| crystal | symmetry | system | experiment | functional | remark | result |
|---|---|---|---|---|---|---|
| CuKSe | P63/mmc | - | - | r2SCAN | - | highest polar longitudinal frequency 211 cm-1 |
| Sn3Ba on amorphous HfO2 | - | - | - | r2SCAN with HSE06 band edges | a learned potential made the glass; doubtful | hole barrier 4.43 eV |
| Ca2LiAsO | P4/mmm | - | - | MACE-MPA-0 (machine-learned potential) | - | lowest optical phonon at the zone centre (negative if imaginary) 81.51 cm⁻¹ |
| MgCu2SiSe2S2 | Fmm2 | - | - | r2SCAN+SOC | - | r2SCAN gap with the coupling 1.66 eV |
| CuBiO3 | Pnma | n-type conduction | - | HSE06+SOC | - | Seebeck coefficient at 300 K (doping 1e+18 per cm³) -664 μV/K; Seebeck coefficient at 300 K (doping 1e+19 per cm³) -466 μV/K; Seebeck coefficient at 300 K (doping 1e+20 per cm³) -271 μV/K; Seebeck coefficient at 300 K (doping 1e+21 per cm³) -99 μV/K |
| La2RhAu3Zn4 | P-4m2 | - | - | r2SCAN | - | interband ε2 (3 eV) 7.7; interband ε2 (5 eV) 6.5 |
| Ni2CaLiAs2 | P-3m1 | - | - | r2SCAN | - | density 5.52 g/cm³; energy above competing phases 16 meV/atom; states at Fermi level 0.55 per eV per atom |
| C14H11ClF3N | P-1 | - | - | r2SCAN+rVV10 | - | bulk over shear modulus 2.43; longitudinal sound speed 3.63 km/s; transverse sound speed 1.87 km/s; mean sound speed 2.10 km/s; Debye temperature 289 K; minimum lattice thermal conductivity 0.88 W/(m K) |
| NiCrTe4 | C2/m | - | - | r2SCAN+rVV10 | - | states at the Fermi level 0.37 per eV per atom |
| Ta3Co5B2 | P4/mbm | - | - | r2SCAN | - | net magnetic moment 0.0 μB per atom |
| MgNa4Si2Se6 | C2 | Se_Na^0 (site 1 of 4), 26-atom cell | undoped MgNa4Si2Se6 (C2): band gap = 2.85 eV (UV-vis-NIR diffuse reflectance) | HSE06 | - | calculated widest gap near the Fermi level 0.947 eV; calculated gap between filled and empty levels 0.744 eV; net spin moment of the cell 1 μB; largest spin moment on one atom 0.434 μB |
| Al7Ag4Ca3 | C2/m | - | - | r2SCAN | - | formation energy -0.3 eV per atom |
| Ba3BPS7 | Pnma | - | - | r2SCAN and r2SCAN+rVV10 | - | highest polar longitudinal frequency 870 cm-1 |
| Pd8HgGe2 | C2/m | - | - | PBEsol | - | calculated band gap 0.0 eV |
| C2H3KS3 | P21/c | - | - | r2SCAN+rVV10 | - | mean Bader basin volume (K) 21.2 Å³; mean Bader basin volume (C) 11.4 Å³; mean Bader basin volume (H) 6.5 Å³; mean Bader basin volume (S) 30.5 Å³ |
| CaMn3O6 | P21/c | - | - | r2SCAN+U | - | energy above hull 5 meV/atom; density 4.58 g/cm³ |
| NaCaB5O6(OH)6·5H2O | P-1 | - | - | HSEsol | - | calculated least direct gap 7.14 eV |
| orthorhombic MgGeN2(010) deposited on cubic AgCl(110) | - | - | - | r2SCAN+rVV10 | - | work of separation 1.12 J/m²; shortest distance across 2.12 Å; interface dipole -0.749 eV |
| LaBaTe4 | C2/m | - | - | r2SCAN+rVV10 | - | band centre from the Fermi level (filled shells, Te 5s) -10.26 eV; electrons per atom (filled shells, Te 5p) 4.6; band centre from the Fermi level (filled shells, Te 5p) -1.82 eV |
| SnGeO2 | Pc | +1% biaxial strain in the (010) plane | - | LDA | - | calculated smallest direct gap 1.853 eV |
| cubic PrH2(111) deposited on fcc Co(111) | - | - | - | r2SCAN+rVV10 | - | work of separation 2.41 J/m²; shortest distance across 1.71 Å; contact potential -2.13 eV |
| NbPd3Zn2 | P4/mmm | - | - | r2SCAN | - | bulk modulus 176 GPa |
| Y4AsTe2S | P2/m | - | - | r2SCAN+rVV10 | metallic, and in good metals electrons carry most of the heat | bulk over shear modulus 1.63; longitudinal sound speed 4.93 km/s; transverse sound speed 2.86 km/s; mean sound speed 3.18 km/s; Debye temperature 320 K; minimum lattice thermal conductivity 0.68 W/(m K) |
| AgK2Cs3Sb2 | R-3m | -3% biaxial strain in the (0001) plane | - | PBEsol | - | lowest optical phonon at the zone centre (negative if imaginary) 40.32 cm⁻¹ |